formula & symmetry & case & functional & remark & result & experiment \\
\hline
CaBeGe & No. 109 & - & r²SCAN & - & heat of formation -0.4 eV per atom & - \\
amorphous Lu$_2$O$_3$/Ge stack & - & - & dielectric-dependent PBE0 & a learned potential made the glass; this method failed its lab check & theoretical insulator band gap 5.494 eV & - \\
Ba$_2$TmO$_3$Cl & No. 129 & - & HSE06 & 4f levels left out & theoretical bandgap 5.0 eV & - \\
Hf$_4$BN$_3$ & No. 221 & - & PBEsol with spin–orbit coupling & - & λ$_e$-ph 0.52; relative contribution of the three lowest phonon branches to λ 26 %; SC transition temperature (Tc) 2.2 K; anisotropic T$_c$ 2.6 K; T$_c$^McMillan 2.8 K; Allen–Dynes T$_c$ 2.8 K & - \\
YNi4In & F-43m & - & HSE06 & - & electronic DOS in a window of about ±0.4 eV centered on the Fermi energy 0.496 states/eV per atom & - \\
Zr5NbZn4 & P4/mmm & - & r²SCAN & - & elastic constant C$_{11}$ 138 GPa; elastic constant C$_{12}$ 113 GPa; elastic constant C$_{13}$ 94.8 GPa; elastic constant C$_{33}$ 136 GPa; elastic constant C$_{44}$ 66.5 GPa; elastic constant C$_{66}$ 67.4 GPa & - \\
cubic RhSi(210) surface & No. 198 & - & r²SCAN & - & electron work function 4.9 eV & - \\
Bi2OS2 & C2/m & at 300 K & r²SCAN+rVV10 & - & frequency below which phonons contribute 50% of κ$_L$ 39 cm-1; frequency below which phonons contribute 90% of κ$_L$ 266 cm-1 & - \\
Hf2MnCd2 & I4/mmm & - & r²SCAN & - & shear modulus 37 GPa; E-modulus 97 GPa & - \\
Au2B2SeS3 & C2 & electrons & r²SCAN with spin–orbit coupling & - & Seebeck coefficient at room temperature and a carrier concentration of 1e+18 cm⁻³ -339 uV/K; Seebeck coefficient at room temperature and a carrier concentration of 1e+19 cm⁻³ -157 uV/K; Seebeck coefficient at room temperature and a carrier concentration of 1e+20 cm⁻³ -55 uV/K; Seebeck coefficient at room temperature and a carrier concentration of 1e+21 cm⁻³ -53 uV/K & - \\
C$_8$H$_{20}$AuF$_6$N$_4$P & No. 12 & P = 3 GPa & HSE06+D3 & - & longest Au–neighbour distance in the first coordination sphere 2.040 angstrom; ΔV/V$_0$ -12.99 % & - \\
WMoSeS$_3$ & No. 156 & T = 300 K & r²SCAN+rVV10 & - & phonon thermal conductivity in the a direction inside one 100 nm grain 36 W/m·K; κ$_L$ ∥ b (within one 100 nm grain) 36 W/m·K; κ$_L$ along c in a single 100 nm grain 0.40 W/m·K & - \\
TiIrPdZn & No. 119 & - & r²SCAN & - & Zn 3d electron count per atom (filled states) 10; occupied Zn 3d band centre relative to E$_F$ -7.45 eV & - \\
Li$_2$V$_3$O$_6$ & No. 1 & - & r²SCAN+U shifted to the HSE06 gap & - & theoretical absorption edge offset above E$_g$ 0.04 eV; direct absorption onset at α = 10 μm⁻¹ 2.11 eV; ideal solar cell efficiency for a 0.5 μm thick absorber with direct absorption only 20.3 % & - \\
η-Mo$_6$Co$_6$C & - & Co_Mo + Mo_Co antisite pair, charge: 0 & r²SCAN & - & total energy change on exchanging the positions of two nearby atoms 1.84 eV & - \\
MnGa$_2$O$_4$ & No. 82 & - & r²SCAN+U & - & ab-plane effective electron mass 0.37 m_0; effective mass of electrons along the crystallographic c axis 0.34 m_0 & - \\
wurtzite GaN & P63mc & C on N's site next to Mn on Ga's site & r²SCAN & - & pairing energy (positive means attraction) for $\mathrm{C_{N}}^{×}$ + $\mathrm{Mn_{Ga}}^{•}$ -> ($\mathrm{C_{N}}$-$\mathrm{Mn_{Ga}}$)$^{•}$ 1.89 eV; pairing energy (positive means attraction) for $\mathrm{C_{N}}$′ + $\mathrm{Mn_{Ga}}^{•}$ -> ($\mathrm{C_{N}}$-$\mathrm{Mn_{Ga}}$)$^{×}$ 1.17 eV; pairing energy (positive means attraction) for $\mathrm{C_{N}}$′ + $\mathrm{Mn_{Ga}}^{×}$ -> ($\mathrm{C_{N}}$-$\mathrm{Mn_{Ga}}$)′ 0.44 eV; pairing energy (positive means attraction) for $\mathrm{C_{N}}$′ + $\mathrm{Mn_{Ga}}$′ -> ($\mathrm{C_{N}}$-$\mathrm{Mn_{Ga}}$)′′ -0.91 eV & - \\
SrRhIr & No. 74 & - & r²SCAN & - & heat of formation -0.3 eV per atom & - \\
La$_3$Zn & No. 123 & - & r²SCAN & - & theoretical bandgap 0.0 eV & - \\
MgLuCu$_2$ & No. 123 & - & r²SCAN & - & mass density 7.840 g/cm^3; mean distance to the closest neighbouring atom 2.793 angstrom; lattice constant a 3.251 angstrom; c-axis length 6.542 angstrom; shortest interatomic distance involving Cu 2.764 angstrom & - \\
La$_2$Ni$_2$Ir & No. 71 & - & r²SCAN & - & elastic constant C$_{44}$ 2.2 GPa; elastic constant C$_{55}$ 6.1 GPa; elastic constant C$_{66}$ 46.8 GPa & - \\
B-phase VO$_2$(001) surface & - & - & r²SCAN+U & - & surface energy 0.6 J/m² & - \\
tetragonal SrMoO$_4$ & - & point defect $\mathrm{C_{O}}$ & HSE06 & further charges may be stable & ε(0/1-) − E$_v$ 3.93 eV; E$_c$ − ε(0/1-) 1.31 eV; ε(1-/2-) − E$_v$ 4.28 eV; E$_c$ − ε(1-/2-) 0.97 eV & - \\
celestine (SrSO$_4$) & - & - & optB86b-vdW & - & average volume per atom 13 Å³/atom & volume = 12.83 Å³/atom (diffraction) \\
SbBO$_4$ & No. 141 & - & r²SCAN & - & incompressibility 242 GPa & - \\
Sr$_4$CdTl$_3$ & No. 139 & - & r²SCAN+rVV10 & - & net magnetization 0.0 μB per atom & - \\
RaSr$_2$Bi$_2$ & No. 164 & - & r²SCAN+rVV10 & - & V$_{zz}$ at the Ra nucleus 1.98 ×10²¹ V/m²; EFG asymmetry parameter η at the Ra site 0.00; V$_{zz}$ at the Sr nucleus 1.97 ×10²¹ V/m²; EFG asymmetry parameter η at the Sr site 0.00; absolute value of the nuclear quadrupole coupling constant of strontium 14.5 MHz; highest ν$_{NQR}$(Sr) 2.42 MHz & - \\
Sr2AlGeP & P21/m & N on Ge's site & r²SCAN+rVV10 with HSE06 band edges & - & ZPL energy for hole capture by the 0 charge state 0.48 eV; lattice reorganization energy λ (h⁺ capture, initial q = 0) 0.42 eV; average phonon energy for hole capture in charge state 0 29 meV; classical barrier for nonradiative hole capture in charge state 0 0.00 eV & - \\
BaAuBi & No. 194 & - & r²SCAN+rVV10 & - & Bi 6p electron count per atom (filled states) 4.4; occupied Bi 6p band centre relative to E$_F$ -2.50 eV & - \\
KGaAl$_2$Br$_8$ & No. 148 & - & r²SCAN+rVV10 & - & ab-plane effective electron mass 0.44 m_0; effective mass of electrons along the crystallographic c axis 0.92 m_0 & - \\
TaNi2B4 & Immm & at 1.5 GPa & r²SCAN+rVV10 & - & theoretical bandgap 0.0 eV & - \\
YScMn2Ge2C & Cm & - & r²SCAN & - & μ$_{0M}$ 0.007 T; P(E$_F$) 6 % & - \\